With r2SCAN, we obtain for Ba₂CuGe₂Si [Fmmm, #69] a n(Ba 5p) per atom summed over filled states of 6.0, an occupied Ba 5p band center relative to the Fermi level of -13.65 eV, a n(Cu 3d) per atom summed over filled states of 9.8, an occupied Cu 3d band center relative to the Fermi level of -3.07 eV, a n(Ge 4s) per atom summed over filled states of 1.5 and an occupied Ge 4s band center relative to the Fermi level of -8.45 eV.

With r2SCAN, we obtain for MgPdZn₃ [P2₁/m, #11] a mean Bader charge on magnesium atoms of 1.59 e, a mean Bader charge on palladium atoms of -1.09 e and a mean Bader charge on zinc atoms of -0.17 e.

With PET-OMAD-S (machine-learned potential), we obtain for LiSeSbS [Pm, #6] (keeping the LiSeAsS lattice) a minimum optical phonon frequency ω_min at the Γ point (imaginary modes negative) of 90.35 1/cm.

With r2SCAN, we obtain for InGa2SbAs4 [Pmm2] (on the lattice of InGa2AlAs4) a D(E) averaged from about 0.2 eV below to about 0.2 eV above E_F of 0.288 states/eV per atom.

With MS-B86bl, we obtain for Sr₂LaWO₆ [C2/m, #12] ((001) biaxial strain, ε = +1%) a D(E) averaged from about 0.2 eV below to about 0.2 eV above E_F of 0.438 states/eV per atom.

Calculations on CaScInTeSe₆ [C2, #5] with r2SCAN yield a K_0 of 34 GPa.

With r2SCAN, we obtain for HfTi₃Zn₂ [P4/mmm, #123] an imaginary part of the interband dielectric function at 0.5 eV of 60, an imaginary part of the interband dielectric function at 0.75 eV of 47, an imaginary part of the interband dielectric function at 1 eV of 39, an imaginary part of the interband dielectric function at 1.25 eV of 33, an imaginary part of the interband dielectric function at 1.5 eV of 28 and an imaginary part of the interband dielectric function at 2 eV of 20.

With r2SCAN+U, we obtain for FeMoF₅ [C2/c, #15] a net magnetic moment μ of 0.14 μB/atom.

Calculations on Zr2FeRu [P4/mmm] with r2SCAN yield an intraband plasma frequency of 3.83 eV, a √⟨v_F²⟩ of 5.27 ×10⁵ m/s, a product of resistivity and mean free path of 19.1 ×10⁻¹⁶ Ω m², a minimum plasma energy ħω_p of 3.30 eV, a plasma frequency along the direction where it is highest of 4.07 eV and a figure of merit ρλ along the optimal transport axis of 16.5 ×10⁻¹⁶ Ω m².

In the lab, unstrained NiSi (orthorhombic, Pnma) shows a density of 5.97 g/cm³ (calculated from X-ray lattice constants). Calculations on B20 nickel monosilicide [P2₁3, #198] ([001] axis strained uniaxially by +2.4%) with r2SCAN yield a density of 6.458 g/cm³, a mean NN distance of 2.340 Å, a min. Ni–1NN distance of 2.340 Å, a d_max from Ni to its first coordination shell of 2.438 Å and a ⟨ε_⊥⟩ of -1.043 %.

Calculations on Ca₂Mg₁₂Ga₇ [P3̄, #147] with r2SCAN yield a worst-axis ρ_0λ of 35.9 ×10⁻¹⁶ Ω m².

Calculations on PdPtAuZn [P4/mmm, #123] (1/1 SL) with r2SCAN yield a density of 15.32 g/cm³, a mean NN distance of 2.757 Å, a unit cell dimension a of 4.000 Å, a lattice parameter c of 7.642 Å, a mean Pd–neighbor distance (12 nearest neighbors) of 2.781 Å and a mean Pt–neighbor distance (12 nearest neighbors) of 2.792 Å.

Measurements on LuAlO3 (perovskite, Pnma) find a density of 8.3 g/cm³ (single crystal, Ce-activated). Calculations on LuAlO3 [P63/mmc] with r2SCAN yield an E_hull of 83 meV atom⁻¹, an E_coh of 6.82 eV/atom and a density of 7.35 g/cm³.

Calculations on In₃Ga₄Sb₇ [R3m, #160] with r2SCAN yield a minimum optical phonon frequency ω_min at the Γ point (imaginary modes negative) of 23.58 1/cm, a directionally averaged lattice thermal conductivity κ_L at 300 K of 12.13 W m-1 K-1, a phonon thermal conductivity perpendicular to the c-axis at 300 K of 13.22 W m-1 K-1, a c-axis component of the lattice thermal conductivity tensor at 300 K of 9.940 W m-1 K-1 and a lattice thermal conductivity (κ_xx + κ_yy + κ_zz)/3 at 300 K with one isotope per element of 12.26 W m-1 K-1.

With r2SCAN, we obtain for InAlP₂ [I4̄2d, #122] a hole Fröhlich coupling constant of 0.41 and a Fröhlich α for electrons of 0.32.

Calculations on BiCrWO6 [P42nm] with r2SCAN+U shifted to the HSE06 gap yield a long-wavelength limit of the optical refractive index n_∞ of 2.51, an electronic contribution to the dielectric constant of 6.30, a RI at 589 nm of 2.70, a Δn(λ → ∞) of 0.108, a refractive-index anisotropy at 589 nm of 0.112 and a ν_d of 8.8.

With r2SCAN, we obtain for RbSnIO₆ [P6₃22, #182] (absolute temperature 600 K) an a-axis lattice thermal conductivity of a single 100 nm grain of 2.6 W m-1 K-1, a single-grain lattice thermal conductivity κ_l (b axis, 100 nm grain) of 2.6 W m-1 K-1 and a phonon thermal conductivity in the c direction inside one 100 nm grain of 0.56 W m-1 K-1.

With r2SCAN+U, we obtain for NaCo₃(HAsO₄)₂(AsO₄) [C2/c, #15] a V_zz(Na) of 2.12 ×10²¹ V/m², an EFG asymmetry parameter η at the Na site of 0.22, an absolute value of the nuclear quadrupole coupling constant of sodium of 5.34 MHz, a frequency of the uppermost Na NQR line of 2.69 MHz, a V_zz(H) of 1.04 ×10²¹ V/m² and an EFG asymmetry parameter η at the H site of 0.49.

Calculations on Ba₂ReO₅ [Pnma, #62] with r2SCAN yield a density of 7.38 g/cm³, a formation energy ΔE_cp relative to the most competing phases of 0 meV atom⁻¹ and an E_coh of 5.81 eV/atom.

With r2SCAN, we obtain for CuSnF₆ [P3̄1c, #163] a spin polarization near E_F of -100 % and a largest single-site spin moment (m_max) of 0.821 μ_B.

Calculations on a neutral P vacancy (site 1 of 2) in KNaMg₂P₂ [P4mm, #99] (24-atom supercell, elemental reference states) with SevenNet-0 (machine-learned potential) yield a ΔE_f of 2.68 eV.

When InTe (Fm-3m) is measured, the volume is 29.22 Å³/atom (diffraction). With MACE-MPA-0 (machine-learned potential), we obtain for InTe [Fm-3m] a volume per atom of 31.2 Å³/atom.

With r2SCAN+rVV10 shifted to the HSE06 gap, we obtain for K2HgCdBr6 [R3] a long-wavelength limit of the optical refractive index n_∞ of 2.02, an electronic contribution to the dielectric constant of 4.07, a RI at 589 nm of 2.19, a Δn(λ → ∞) of 0.015, a refractive-index anisotropy at 589 nm of 0.036 and a direct absorption edge (α = 1 μm⁻¹) of 2.32 eV.

With r2SCAN + SOC, we obtain for W2Cr3Mn [R-3m] a W orbital moment for magnetization along the a axis of -0.015 μ_B and a Mn orbital moment for magnetization along the a axis of 0.035 μ_B.

With r2SCAN, we obtain for LaPtAu [Imm2, #44] a La 5d PDOS at E_F (states/eV/La atom) of 0.83, a La 4f PDOS at E_F (states/eV/La atom) of 0.077, a Pt 5d PDOS at E_F (states/eV/Pt atom) of 0.16 and an Au 5d PDOS at E_F (states/eV/Au atom) of 0.071.

With r2SCAN+rVV10, we obtain for the trigonal BaMg₂P₂(0001)/cubic Si(110) interface, fit 3 an interface separation energy of 1.20 J/m2, a smallest cross-interface atomic separation of 2.27 Å and an interface dipole barrier of -1.63 eV.

With r2SCAN, we obtain for Mn₂OsSi [Pmmm, #47] ((100) biaxial strain, ε = +2.4%) (remark: doubtful: the run may have ended in a false, metastable or unconverged electronic or spin state) a minimum optical phonon frequency ω_min at the Γ point (imaginary modes negative) of 60.61 1/cm.

With r2SCAN, we obtain for the (101̄1) face of Ca₄Se₃ [R3̄m, #166] (t_film = 3.5 Å) a vacuum work function of 2.98 eV.

With DD-RSH-CAM, we obtain for a H interstitial defect in BiGaTe [Cm, #8] a charge-state transition level (1+/1-) referenced to the VBM of 0.94 eV and a charge-state transition level (1+/1-) under the CBM of 0.66 eV.

Calculations on Pb and S on each other's sites in PbS2 [I4/mcm] (charge: 0) with r2SCAN (remark: ends as another defect, in which an exchanged atom lies far from the site that it was given) yield a formation energy of a pair of neighbouring anti-site defects of 1.66 eV.

Calculations on hauerite (manganese disulfide) with HSE06 yield a calculated direct band gap of 2.40 eV.

With HSE06 + SOC, we obtain for InAs0.375P0.625/In0.75Al0.25As0.5P0.5 on In0.75Al0.25As(001) a conduction-band offset (In₀.₇₅Al₀.₂₅As₀.₅P₀.₅ minus InAs₀.₃₇₅P₀.₆₂₅) of 0.266 eV, a valence-band offset (InAs₀.₃₇₅P₀.₆₂₅ minus In₀.₇₅Al₀.₂₅As₀.₅P₀.₅) of 0.0342 eV, a calculated bandgap of InAs₀.₃₇₅P₀.₆₂₅ of 0.910 eV and a calculated bandgap of In₀.₇₅Al₀.₂₅As₀.₅P₀.₅ of 1.21 eV.